First-principles data

| compound | symmetry | system | theory | remark | result | measured |
|---|---|---|---|---|---|---|
| C₄H₆ | C2/m | - | DFT (r2SCAN) | doubtful | hole mass (harmonic mean over directions) 1.316 m_e | - |
| CaRuIn₄ | Pmma | - | DFT (r2SCAN) | - | interband ε2 (0.5 eV) 34; interband ε2 (0.75 eV) 21; interband ε2 (1 eV) 17; interband ε2 (1.25 eV) 21; interband ε2 (1.5 eV) 29; interband ε2 (2 eV) 25 | - |
| CaCrF₆ | Fm3̄m | - | vdW-DF-C09 | - | volume 16.7 Å³/atom | CaCrF6 (R-3): volume = 14.54 Å³/atom (diffraction) |
| MgCdTe2 | Pmn21 | - | DFT (r2SCAN) | - | refractive indices for light polarised (along a) 2.449; refractive indices for light polarised (along b) 2.435; refractive indices for light polarised (along c) 2.458 | - |
| Zn3S2Se | Pm | Li substituting for Zn (site 6 of 6), 1 in 12 | hybrid DFT (HSE06) | - | calculated widest gap near the Fermi level 2.910 eV; calculated gap between filled and empty levels 0.000 eV | - |
| BaGeSe₂ | Pmc2₁ | - | r2SCAN+rVV10 and r2SCAN | - | electron Frohlich coupling 1.18; electron polaron binding 24 meV; electron polaron mass 0.61 m_e; hole Frohlich coupling 1.46; hole polaron binding 30 meV; hole polaron mass 1.0 m_e | - |
| YCu₄In | F4̄3m | valence-band holes | r2SCAN + SOC | The undoped crystal's own electrons and holes change the coefficient by 10 μV/K or more up to 10²⁰ per cm³ at 300 K, up to 10²¹ at 600 K and up to 10²¹ at 900 K, and the second set's often at heavier doping and lower temperature too. Those values hang on the overlap, and on giving electrons and holes the same relaxation time. r2SCAN can close a real gap. HSE06 gives these bands no gap | Seebeck coefficient at 600 K (doping 1e+18 per cm³) 9 μV/K; Seebeck coefficient at 600 K (doping 1e+19 per cm³) 13 μV/K; Seebeck coefficient at 600 K (doping 1e+20 per cm³) 50 μV/K; Seebeck coefficient at 600 K (doping 1e+21 per cm³) 110 μV/K | - |
| Mn₂Ni₃P | R3̄m | - | DFT (r2SCAN) | - | states at the Fermi level per eV per atom of its element (Mn 3d) 0.40; states at the Fermi level per eV per atom of its element (Ni 3d) 0.58; states at the Fermi level per eV per atom of its element (P 3p) 0.33 | - |
| Fd-3m C(111) on I41/amd Mo2N(100) | - | - | r2SCAN+rVV10 | this method missed its lab check | static permittivity of the film's bulk crystal along the normal 5.79; electronic permittivity of the film's bulk crystal along the normal 5.79 | - |
| NiBi₄ | P4/nbm | (100) face, 9.7 Å film | DFT (PBEsol) | - | density of states within about 0.2 eV of the Fermi level 0.566 states/eV per atom | - |
| ThOI | R3̄m | - | r2SCAN+rVV10 | - | energy of formation -2.74 eV/atom | - |
| TbN | Fm-3m | holes | hybrid DFT (HSE06) | - | highest power factor over relaxation time (300 K) 12 ×10¹⁰ W/(m K² s); highest power factor over relaxation time (600 K) 45 ×10¹⁰ W/(m K² s); highest power factor over relaxation time (900 K) 110 ×10¹⁰ W/(m K² s) | - |
| V₃Cr₂Co | P4/mmm | - | r2SCAN + SOC | - | orbital moments (spins along c, Co) 0.031 μB; orbital moments (spins along a, Cr) -0.007 μB; orbital moments (spins along a, Co) 0.028 μB | - |
| LaCrS₃ | Pnma | - | DFT (r2SCAN) | - | electrons per atom (filled shells, La 5d) 1.8; electrons per atom (filled shells, La 4f) 0.2; band centre from the valence band top (filled shells, La 4f) -2.27 eV; electrons per atom (filled shells, Cr 3d) 4.7; band centre from the valence band top (filled shells, Cr 3d) -2.53 eV; electrons per atom (filled shells, S 3p) 4.7 | - |
| Zr₅Ti₇O₂₄ | P2 | - | DFT (r2SCAN) | - | hole Frohlich coupling 3.16; hole polaron binding 241 meV; mean longitudinal polar phonon 73 meV | - |
| Yb₂MnS₄ thiospinel | - | - | DFT (r2SCAN) | - | colour CIELAB (L*) 42; colour CIELAB (a*) 5; colour CIELAB (b*) -13; colour CIELAB (C*) 14 | - |
| Na₂NiV₂O₄F₆·2H₂O | P2₁/c | - | hybrid DFT (HSE06) | - | sizes of the largest moments within atomic spheres (Ni) 1.72 μB | - |
| Y₃PdPt₂ | Cmmm | - | DFT (r2SCAN) | - | interband ε2 (3 eV) 4.8; interband ε2 (5 eV) 14 | - |
| Ho2Co3Ge5 | C2/c | - | DFT (r2SCAN) | - | states at the Fermi level per eV per atom of its element (Ho 5d) 0.39; states at the Fermi level per eV per atom of its element (Co 3d) 0.70; states at the Fermi level per eV per atom of its element (Ge 4s) 0.022; states at the Fermi level per eV per atom of its element (Ge 4p) 0.19 | - |
| ordered Mg₀.₅Hg₀.₂₅Zn₀.₂₅S | I4̄2m | - | DFT (r2SCAN) | - | electron Frohlich coupling 0.901; electron polaron binding 30 meV; electron polaron mass 0.26 m_e; hole Frohlich coupling 1.82; hole polaron binding 62 meV | - |
| LaY₃Ru | Cm | ruthenium-99 Mössbauer spectra | DFT (r2SCAN) | - | mean isomer shift against Ru metal 0.19 mm/s | - |
| Zn₃Al₂₄O₄₀ | Cm | - | DFT (r2SCAN) | - | hydrostatic bulk modulus 202 GPa | - |
| Cd₄Al₆MoO₁₆ | I4̄3m | - | DFT (r2SCAN) | - | field gradient Vzz (Cd) 10.2 ×10²¹ V/m²; field gradient's asymmetry (Cd) 0.00; field gradient Vzz (Al) 0.41 ×10²¹ V/m²; field gradient's asymmetry (Al) 0.00; quadrupole coupling size (Al) 1.46 MHz; highest NQR line (Al) 0.437 MHz | - |
| Nb₅Sb₄ | I4/m | - | DFT (r2SCAN) | - | root mean square Fermi speed 0.35 ×10⁶ m/s; coupling weighted logarithmic mean phonon energy 16 meV; coupling weighted root mean square phonon energy 19 meV; lambda times mean square phonon energy 130 meV²; phonon energy below which half of lambda lies 16 meV; highest phonon energy 32 meV | - |
| Rb₃Co(NO₃)Cl₄ | Pnma | - | r2SCAN+U shifted to the HSE06 gap | - | refractive index at long wavelengths 1.58; electronic permittivity 2.51; refractive index at 589 nm 1.60; birefringence at long wavelengths 0.062; birefringence at 589 nm 0.067; Abbe number 46 | - |
| ordered Sc₂RhIn₀.₅Ga₀.₅ | R3̄m | - | DFT (r2SCAN) | - | unscreened plasma energy of free electrons 4.75 eV; lowest plasmon 13.19 eV; sunlight absorbed by an opaque piece 45 %; daylight through a 10 nm film 51 %; width of hyperbolic range 0.00 eV; mean interband ε2 from 800 to 2500 nm 26 | - |
| MgBe₇S₅Se₃ | P3m1 | - | DFT (PBEsol) | - | volume 16.2 Å³/atom | - |
| Cd5TeSe4 | P3m1 | - | r2SCAN+rVV10 | - | highest phonon frequency 202 cm-1; highest longitudinal phonon frequency at gamma 202 cm-1; mean phonon frequency 118 cm-1; Debye temperature of the mean phonon frequency 226 K; widest phonon gap 15 cm-1; zero point energy 21.9 meV/atom | - |
| Fe₂Ge₃ | R3̄c | - | DFT (r2SCAN) | - | unscreened plasma energy of free electrons 1.89 eV; least unscreened plasma energy over polarisations 1.57 eV; lowest plasmon 18.38 eV; sunlight absorbed by an opaque piece 49 %; daylight through a 10 nm film 16 %; width of hyperbolic range 0.00 eV | - |
| AlTe | R-3m | - | PBEsol on HSE06 bands + SOC | - | hole mobility at 300 K (in the basal plane) 91.22 cm²/(V s); hole mobility at 300 K (along c) 414.4 cm²/(V s); hole mobility at 300 K (in the strained plane, on average) 91.22 cm²/(V s); hole mobility at 300 K (normal to the strained plane) 414.4 cm²/(V s) | - |
| Hf4SnC2Sb | P-6m2 | - | DFT (r2SCAN) | - | states at the Fermi level 0.45 per eV per atom | - |
| Ba₂InSbSe₅ | Cmc2₁ | - | r2SCAN + SOC | The undoped crystal's own electrons and holes change the coefficient by 10 μV/K or more up to 10¹⁸ per cm³ at 900 K, and the second set's often at heavier doping and lower temperature too. Those values hang on the gap, and on giving electrons and holes the same relaxation time. r2SCAN usually makes a gap too narrow. HSE06 gives these bands a gap of 1.45 eV | undoped Seebeck coefficient (a, 600 K) -467 μV/K; undoped Seebeck coefficient (a, 900 K) -370 μV/K; undoped Seebeck coefficient (b, 600 K) -609 μV/K; undoped Seebeck coefficient (b, 900 K) -326 μV/K | - |